According to DFT (PBEsol), CaMg4Ge3 [P4/mmm, tetragonal] has an average linear thermal expansion coefficient at 300 K of 17.06 ×10⁻⁶ K⁻¹, a Grüneisen parameter at 300 K of 1.497, a heat capacity at constant pressure (300 K) of 192.00 J/(mol K) and an entropy S at T = 298.15 K of 266.40 J/(mol K).
At the DFT (r2SCAN) level, GaAlO3 [R-3, rhombohedral] shows an average linear thermal expansion coefficient at 300 K of 5.896 ×10⁻⁶ K⁻¹, a basal-plane linear expansion coefficient α⊥ at 300 K of 5.398 ×10⁻⁶ K⁻¹, a linear expansion coefficient α∥c at 300 K of 6.893 ×10⁻⁶ K⁻¹, a Grüneisen parameter at 300 K of 1.394, a heat capacity at constant pressure (300 K) of 85.85 J/(mol K) and an entropy S at T = 298.15 K of 64.50 J/(mol K).
At the DFT (PBEsol) level, GeTi3O8 [P2/m] shows an average linear thermal expansion coefficient at 300 K of 9.343 ×10⁻⁶ K⁻¹, a Grüneisen parameter at 300 K of 2.054, a heat capacity at constant pressure (300 K) of 226.7 J/(mol K) and an entropy S at T = 298.15 K of 206.4 J/(mol K).
According to DFT (r2SCAN), Cu2InScO4 [P2/m, monoclinic] has an average linear thermal expansion coefficient at 300 K of 3.220 ×10⁻⁶ K⁻¹, a Grüneisen parameter at 300 K of 0.525, a heat capacity at constant pressure (300 K) of 159.36 J/(mol K) and an entropy S at T = 298.15 K of 183.92 J/(mol K).
In experiments on CuI (F-43m) at ambient pressure, the linear thermal expansion coefficient is 19.2 10⁻⁶/K and the standard entropy is 96.6 J/(mol K) (298.15 K, from the low-temperature data reported by King et al.). In experiments on CuI (zincblende, F-43m) at ambient pressure, the heat capacity is 54 J/(mol K). According to DFT (LDA), zinc-blende CuI (under 2 GPa pressure) has an average linear thermal expansion coefficient at 300 K of 8.557 ×10⁻⁶ K⁻¹, a Grüneisen parameter at 300 K of 1.044, a heat capacity at constant pressure (300 K) of 48.56 J/(mol K) and an entropy S at T = 298.15 K of 84.32 J/(mol K).
According to DFT (r2SCAN), Ga2S2Se [I41md] has an average linear thermal expansion coefficient at 300 K of 7.583 ×10⁻⁶ K⁻¹, a Grüneisen parameter at 300 K of 0.477, a heat capacity at constant pressure (300 K) of 113.05 J/(mol K) and an entropy S at T = 298.15 K of 158.15 J/(mol K).
At the PET-OMAD-S (machine-learned potential) level, FeRuAl4 [Cmmm] shows an average linear thermal expansion coefficient at 300 K of 9.889 ×10⁻⁶ K⁻¹, a Grüneisen parameter at 300 K of 1.702, a heat capacity at constant pressure (300 K) of 131.28 J/(mol K) and an entropy S at T = 298.15 K of 132.48 J/(mol K).
According to DFT (r2SCAN), Ni3PdIn4 [Im-3m, cubic] has an average linear thermal expansion coefficient at 300 K of 18.46 ×10⁻⁶ K⁻¹, a Grüneisen parameter at 300 K of 2.920, a heat capacity at constant pressure (300 K) of 205.28 J/(mol K) and an entropy S at T = 298.15 K of 328.00 J/(mol K).
As measured, ZnGa2Se4 (phase not stated) has a heat capacity of 166.6 J/(mol K) (300 K, smoothed values). At the DFT (PBEsol) level, defect chalcopyrite ZnGa2Se4 shows an average linear thermal expansion coefficient at 300 K of 8.591 ×10⁻⁶ K⁻¹, a Grüneisen parameter at 300 K of 0.659, a heat capacity at constant pressure (300 K) of 165.90 J/(mol K) and an entropy S at T = 298.15 K of 253.82 J/(mol K).
According to PET-OMAD-S (machine-learned potential), MgCrO4 [Cmcm] has an average linear thermal expansion coefficient at 300 K of 12.76 ×10⁻⁶ K⁻¹, a Grüneisen parameter at 300 K of 0.946, a heat capacity at constant pressure (300 K) of 108.30 J/(mol K) and an entropy S at T = 298.15 K of 105.78 J/(mol K).
When SiO2 (P3221) is measured, the linear thermal expansion coefficient is 14 10⁻⁶/K (quartz, 293 to 473 K), the linear thermal expansion coefficient is 12.2 10⁻⁶/K (in the basal plane, 293 K), the linear thermal expansion coefficient is 14 10⁻⁶/K (low quartz, along c, 273 to 833 K), the Grüneisen parameter is 0.67 (α-quartz, 293 K), the heat capacity is 44.1 J/(mol K) (quartz, single crystal, at 273 or 293 K) and the standard entropy is 41.8 J/(mol K) (low quartz (α), 298 K). According to PET-OMAD-S (machine-learned potential), α-quartz SiO2 [P3_221, trigonal] has an average linear thermal expansion coefficient at 300 K of 5.529 ×10⁻⁶ K⁻¹, a basal-plane linear expansion coefficient α⊥ at 300 K of 4.579 ×10⁻⁶ K⁻¹, a linear expansion coefficient α∥c at 300 K of 7.428 ×10⁻⁶ K⁻¹, a Grüneisen parameter at 300 K of 0.286, a heat capacity at constant pressure (300 K) of 45.69 J/(mol K) and an entropy S at T = 298.15 K of 44.46 J/(mol K).
According to DFT (r2SCAN), LuScSi2O7 [C2, monoclinic] has an average linear thermal expansion coefficient at 300 K of 1.932 ×10⁻⁶ K⁻¹, a Grüneisen parameter at 300 K of 0.398, a heat capacity at constant pressure (300 K) of 184.5 J/(mol K) and an entropy S at T = 298.15 K of 174.1 J/(mol K).